Computed values

Within r²SCAN, Pb2SnSiAs4 (space group I-4) is found to have a m_e* of 0.48 m₀.
Within r²SCAN, Sc6SnSi2 (space group Immm) is found to have a net magnetization of 0.00 Bohr magnetons per atom.
spinel FeCr2S4 (space group Fd-3m) was studied in LAK, where its Fe spin moment equals 3.41 Bohr magnetons and its Cr spin moment equals 2.82 Bohr magnetons. Measurements on it find an ordered moment of 4.2 μB (for Fe, at 4.2 K, by neutron diffraction, on a powder) and an ordered moment of 2.64 μB (for Cr, at 4 K, by neutron diffraction, on a powder).
Within r2SCAN+D3(BJ), monoclinic SrCaSCl2 (space group P2/m, no. 10) is found to have an average distance from Ca to its 6 nearest neighbors of 2.815 Å and an average distance from Sr to its 6 nearest neighbors of 2.929 Å.